Calculated properties

1. TlSbO<sub>3</sub> in Fd-3m, no. 227: r2SCAN magnetization M 0.00 μ_B/atom
2. CuTlSe2 in I-42d: PET-OMAD-S (machine-learned potential) cell volume per atom 25.1 A^3/atom [expt.: volume = 24.81 Å³/atom (diffraction)]
3. NaCaSbO<sub>4</sub> in P2/c, no. 13: r2SCAN magnetization M 0.00 μ_B/atom
4. Tl<sub>2</sub>CuScBr<sub>6</sub> in Fm-3m, no. 225: r2SCAN+rVV10 cell volume per atom 28.5 A^3/atom
5. SrNF in C2/m: rev-vdW-DF2 crystallographic density D<sub>x</sub> 4.25 g/cm³, total DOS at the Fermi energy 0.26 per eV per atom
6. AgZnScS3 in R3m: r2SCAN formation energy -1.27 eV/atom
7. zinc-blende SnGe, biaxially strained by -1.6% in the (001) plane: r2SCAN cell volume per atom 28.2 A^3/atom
8. LaCu<sub>3</sub>Mn<sub>4</sub>O<sub>12</sub> in Im-3, no. 204: r2SCAN crystallographic density D<sub>x</sub> 6.34 g/cm³, formation energy with respect to competing phases -4 meV per atom, cohesive energy 5.04 eV/atom, total DOS at the Fermi energy 0.20 per eV per atom
9. ThMg<sub>2</sub>C<sub>2</sub> in P-3m1, no. 164: HSE06+D3, of the electrons alone, at long wavelengths optical birefringence 0.257, optical index n 3.444
10. Cs2CdI2Cl2 in I4/mmm, gap: HSE06, wavelength: 589, thickness: 500: r2SCAN+rVV10 with independent particles and HSE06's gap, at 589 nm n at 589 nm (for ħω < direct E<sub>g</sub>) 1.90, birefringence Δn at 589 nm for a photon energy below the direct gap 0.102
11. Hf2TiSi5As in Pmmn: r2SCAN crystallographic density D<sub>x</sub> 7.10 g/cm³, formation energy with respect to competing phases 40 meV per atom, cohesive energy 5.44 eV/atom, total DOS at the Fermi energy 0.16 per eV per atom
12. CaPbBr<sub>4</sub> in P2<sub>1</sub>/c, no. 14: rev-vdW-DF2 magnetization M 0.00 μ_B/atom
13. V<sub>13</sub>Ga<sub>3</sub> in Fm-3, no. 202: PBE crystallographic density D<sub>x</sub> 6.63 g/cm³, formation energy with respect to competing phases -18 meV per atom, cohesive energy 5.02 eV/atom, total DOS at the Fermi energy 1.55 per eV per atom
14. MgCaO<sub>2</sub> in R-3m, no. 166: PET-OMAD-S (machine-learned potential) lowest zone-centre optic mode frequency (negative when imaginary) 208.1 cm^-1, Tr(κ<sub>L</sub>)/3 at 300 K 15.04 W/m-K, lattice thermal conductivity perpendicular to the c axis at 300 K 14.63 W/m-K, lattice thermal conductivity in the c direction at 300 K 15.87 W/m-K, κ<sub>l</sub>,avg (300 K, no isotope scattering) 15.61 W/m-K
15. CsMnBi in P4/nmm, no. 129: HSE06 computed VBM–CBM gap 1.27 eV
16. rock-salt NaF in Fm-3m, no. 225: PBEsol cell volume per atom 12.4 A^3/atom [expt.: volume = 12.44 Å³/atom (303 K, diffraction)]
17. NbSe<sub>2</sub>Cl<sub>2</sub> in C2/m, no. 12: r2SCAN+rVV10 with independent particles and HSE06's gap, where absorption reaches 1 per μm (remark: by direct transitions alone, 0.30 eV above the indirect gap) photon energy at α = 1 × 10⁴ cm⁻¹ 1.81 eV
18. Hf2ICl5 in Amm2: r2SCAN+rVV10 magnetization M 0.00 μ_B/atom
19. U<sub>2</sub>CN in I4<sub>1</sub>/amd, no. 141: r2SCAN+rVV10 (remark: the crystal is unstable) −ΔE<sub>rxn</sub> with H2O(s) 3.63 eV per molecule
20. elpasolite-type K<sub>2</sub>NaGaF<sub>6</sub> in Fm-3m, no. 225: r2SCAN crystallographic density D<sub>x</sub> 3.41 g/cm³, formation energy with respect to competing phases -44 meV per atom, cohesive energy 4.18 eV/atom
21. elpasolite Cs2KScCl6 in Fm-3m: G0W0 with the Bethe-Salpeter equation (from r2SCAN) computed optical gap E<sub>opt</sub> from G_0W_0 plus the Bethe-Salpeter equation 5.62 eV, lowest direct exciton energy (G0W0+BSE) 5.63 eV, computed E<sub>b</sub> of the optical-gap exciton 2.07 eV
22. MgAl<sub>2</sub> in I4<sub>1</sub>/amd, no. 141: r2SCAN, for the best-conducting or the mean polarisation E<sub>pl</sub> of the lowest plasmon mode (best-conducting or average polarization) 14.41 eV
23. wurtzite ZnS in P63mc: PBEsol lowest zone-centre optic mode frequency (negative when imaginary) 68.74 cm^-1, Tr(κ<sub>L</sub>)/3 at 300 K 42.08 W/m-K, lattice thermal conductivity perpendicular to the c axis at 300 K 41.88 W/m-K, κ<sub>l</sub>,avg (300 K, no isotope scattering) 48.08 W/m-K [expt.: ZnS (wurtzite, P63mc): thermal conductivity = 27 W/(m K) (in the basal plane); ZnS (zincblende, F-43m): thermal conductivity = 26.4 W/(m K) (273 K, natural mineral)]
24. Y<sub>2</sub>Te<sub>3</sub> in Pnma, no. 62: r2SCAN+rVV10 formation energy -1.64 eV/atom
25. MnFeP<sub>2</sub> in Pmc2<sub>1</sub>, no. 26: r2SCAN crystallographic density D<sub>x</sub> 6.06 g/cm³, formation energy with respect to competing phases 4 meV per atom, cohesive energy 4.17 eV/atom, total DOS at the Fermi energy 0.32 per eV per atom
26. BaCaPb in P4/nmm, no. 129: PBE with spin-orbit coupling E<sub>inv</sub> (PBE, < 0 if inverted) -0.13 eV
27. RbSrCaCl<sub>5</sub> in Fmmm, no. 69: r2SCAN+rVV10 magnetization M 0.00 μ_B/atom
28. Cu2O, doped with 10^18 cm⁻³ N, grown at 950 °C with anion share 1: r2SCAN log10 p (cm^-3) 20.35, log₁₀ of the concentration of compensating charges in cm⁻³ 16.54, dopant supersaturation 0.266 eV
29. vacancy-ordered double perovskite Cs<sub>2</sub>ZrBr<sub>6</sub>: HSE06 computed direct band gap 3.88 eV [expt.: Cs2ZrBr6 (Fm-3m): optical gap = 3.76 eV (nanostructure, UV-visible absorption onset)]
30. MgMn<sub>2</sub>Cr<sub>2</sub>O<sub>8</sub> in Imm2, no. 44, element: Li: the filling of voids (a learned potential's choice of filling) lithium uptake in atoms per formula unit 1
31. LiSrN in Pnma, no. 62: r2SCAN+rVV10 (remark: without LO-TO splitting) top zone-centre optical mode 597 cm^-1
32. CaRh<sub>3</sub>Si<sub>2</sub> in P6/mmm, no. 191: r2SCAN magnetization M 0.00 μ_B/atom